First-principles data

| crystal | space group | case | measured | method | remark | result |
|---|---|---|---|---|---|---|
| baddeleyite (zirconia) | - | substitutional scandium impurity at the zirconium site adjacent to a vacancy on the oxygen sublattice (ScZr–VO) | - | r2SCAN | - | pairing energy (Sc<sub>Zr</sub><sup>0</sup> + V<sub>O</sub><sup>2+</sup> ⇌ (Sc<sub>Zr</sub>–V<sub>O</sub>)<sup>2+</sup>, energy released on pairing) 0.48 eV; pairing energy (Sc<sub>Zr</sub><sup>-</sup> + V<sub>O</sub><sup>2+</sup> ⇌ (Sc<sub>Zr</sub>–V<sub>O</sub>)<sup>+</sup>, energy released on pairing) 0.78 eV; pairing energy (Sc<sub>Zr</sub><sup>-</sup> + V<sub>O</sub><sup>+</sup> ⇌ (Sc<sub>Zr</sub>–V<sub>O</sub>)<sup>0</sup>, energy released on pairing) 0.43 eV; pairing energy (Sc<sub>Zr</sub><sup>-</sup> + V<sub>O</sub><sup>0</sup> ⇌ (Sc<sub>Zr</sub>–V<sub>O</sub>)<sup>-</sup>, energy released on pairing) 0.01 eV |
| PbGe<sub>4</sub> (lead germanide) | No. 44 | - | - | r2SCAN | - | volume per atom 26.1 A^3/atom |
| MgIr<sub>3</sub>B (magnesium iridium boride) | No. 189 | - | - | r2SCAN | - | imaginary part of the dielectric constant due to interband transitions at 3 eV 16; imaginary part of the dielectric constant due to interband transitions at 5 eV 7.4 |
| CaRuRhGe2 | I-4m2 | - | - | r2SCAN | - | shear modulus μ 60.0 GPa; modulus of elasticity 153 GPa; Poisson's coefficient ν 0.28; mass density 7.20 g/cc; bulk modulus B 112 GPa; elastic anisotropy index Aᵁ 0.27 |
| C<sub>3</sub>H<sub>9</sub>HgI<sub>3</sub>S | No. 14 | - | - | r2SCAN+rVV10 | - | volume per atom 16.9 A^3/atom |
| TlTbCl<sub>4</sub> (thallium terbium chloride) | No. 15 | - | - | HSE06 | without spin-orbit coupling | HSE06 Fermi surface complexity factor for electrons 2.1; minimum eigenvalue of the electron effective mass tensor at the HSE06 level 1.42 m_e; m<sub>e</sub>* (HSE06, heaviest direction) 3.68 m_e; min[E<sub>CB2</sub>(k) − E<sub>CB1</sub>(k)] for k near the CBM (HSE06) 0.00 eV; assured electron complexity factor (HSE06) 1.8; assured HSE06 electron DOS effective mass 3.07 m_e |
| Rh<sub>4</sub>Co intermetallic | No. 87 | - | - | HSE06 | - | electronic density of states near the Fermi level (within about 0.2 eV) 0.697 states/eV per atom; spin polarization ratio near the Fermi energy 4.28 %; maximum local spin moment 2.539 μ_B |
| Pu<sub>2</sub>SbTe | No. 123 | - | - | r2SCAN+rVV10 | - | imaginary part of the dielectric constant due to interband transitions at 3 eV 6.6; imaginary part of the dielectric constant due to interband transitions at 5 eV 8.8 |
| CaSiP2 | P41212 | at 600 K | - | r2SCAN | - | lattice thermal conductivity κ<sub>L</sub> 1.2 W/mK; isotopically pure lattice thermal conductivity 1.2 W/mK; lattice thermal conductivity at a grain size of 100 nm 1.1 W/mK; lattice thermal diffusivity (D<sub>lat</sub>) 0.64 mm²/s; isochoric heat capacity per unit volume 1.88 MJ/(m³ K); heat-capacity-weighted phonon–phonon linewidth in per cent of frequency 3.4 |
| Nb<sub>6</sub>Cu<sub>3</sub>Ag intermetallic | No. 38 | biaxially strained by -2.25% in the (010) plane, cell otherwise fixed | - | r2SCAN | - | average nearest-neighbor distance ⟨d<sub>NN</sub>⟩ 2.672 Å; shortest Ag–X distance (X in the first shell) 2.599 Å; distance from Ag to its farthest first-shell neighbor 3.279 Å |
| Sr<sub>5</sub>Cu<sub>12</sub>GeSi<sub>6</sub>Se<sub>24</sub> (130) surface | No. 5 | - | - | r2SCAN | - | surface energy γ 0.34 J/m^2 |
| CSi<sub>3</sub> | No. 8 | - | - | HLE17 | - | electronic density of states near the Fermi level (within about 0.4 eV) 0.039 states/eV per atom |
| RbTiO(PO4) | Pna21 | F on O's site, site 4a at 0.22 0.55 0.68, in the growth that favours it most | - | r2SCAN with HSE06 band edges | - | formation energy for E<sub>F</sub> in the middle of the band gap -1.46 eV |
| Ti12Al3Si | Pmmm | - | - | r2SCAN | - | magnetic polarization J 0.047 T; P(E<sub>F</sub>) 7 % |
| La<sub>2</sub>IrCu<sub>3</sub> intermetallic | No. 166 | spin-orbit: if heavy | - | Ziman's formula (on r2SCAN's electron-phonon coupling, with PBEsol's spin-orbit correction) | - | relative increase in electron-phonon resistivity with temperature at 300 K in r²SCAN (spin-orbit correction included, if any) 0.339 % per K |
| CsSrHgF6 | Imma | - | - | HSE06 | - | largest sphere-integrated Hg moment magnitude 0.35 μ_B; largest sphere-integrated F moment magnitude 0.17 μ_B |
| LaY7O12 | I212121 | - | - | r2SCAN | - | O a-axis RMS displacement at 298 K 0.077 Å; rms vibrational amplitude of O in the b direction at 298 K 0.077 Å; rms thermal displacement of O atoms parallel to c at 298 K 0.077 Å |
| KSbS<sub>2</sub> | No. 15 | - | - | r2SCAN+rVV10 | - | 44 component of the elastic stiffness tensor in Voigt notation 2.2 GPa; 55 component of the elastic stiffness tensor in Voigt notation 17.4 GPa; 66 component of the elastic stiffness tensor in Voigt notation 15.3 GPa; 15 component of the elastic stiffness tensor in Voigt notation -2.6 GPa; 25 component of the elastic stiffness tensor in Voigt notation 0.7 GPa; 35 component of the elastic stiffness tensor in Voigt notation -5.2 GPa |
| LaNiRuSn<sub>2</sub> intermetallic | No. 119 | - | - | PBEsol | - | resistivity–mean free path product in the basal plane 21.74 10⁻¹⁶ Ω m²; (ρλ)_c 11.28 10⁻¹⁶ Ω m²; VRH Poisson's ratio 0.346; longitudinal sound velocity v<sub>l</sub> (polycrystalline) 4.257 km s⁻¹; polycrystalline transverse sound velocity 2.066 km s⁻¹; Θ<sub>D</sub> (elastic) 250.6 K |
| Sc<sub>2</sub>Ni<sub>6</sub>Si (scandium nickel silicide) | No. 164 | - | - | r2SCAN | - | bare intraband plasma frequency ħω_p 3.64 eV; minimum unscreened ħω_p over polarizations 2.97 eV; energy of the lowest plasmon mode 14.24 eV; quasi-static Q<sub>LSPR</sub> (−ε<sub>1</sub>/ε<sub>2</sub>) at 633 nm 0.26; solar absorptance of an opaque sample 37 %; visible transmittance T<sub>vis</sub> at a film thickness of 10 nm 21 % |
| BaAg2SiS4 | I222 | - | BaAg2SiS4 (tetragonal, I-42m): band gap 2.2 eV | HSE06 | - | calculated electronic band gap 1.96 eV |
| Ca<sub>3</sub>Mg<sub>2</sub>In<sub>3</sub> intermetallic | No. 71 | - | - | PET-OMAD-S (machine-learned potential) | - | volume per atom 25.7 A^3/atom |
| Zn<sub>2</sub>TaMoO<sub>6</sub> (zinc tantalum molybdenum oxide) | No. 11 | - | - | r2SCAN+U | - | antiferromagnetic-to-paramagnetic transition temperature 13 K; magnetic transition temperature (MFA) 32 K; Curie–Weiss temperature -32 K; width of the magnon spectrum 5.6 meV; max. magnon speed 3.5 km s⁻¹ |
| NiWO<sub>4</sub> (nickel tungstate) | No. 109 | - | NiWO4 (P2/c): volume 10.65 Å³/atom (diffraction) | r2SCAN+U | - | volume per atom 10.8 A^3/atom |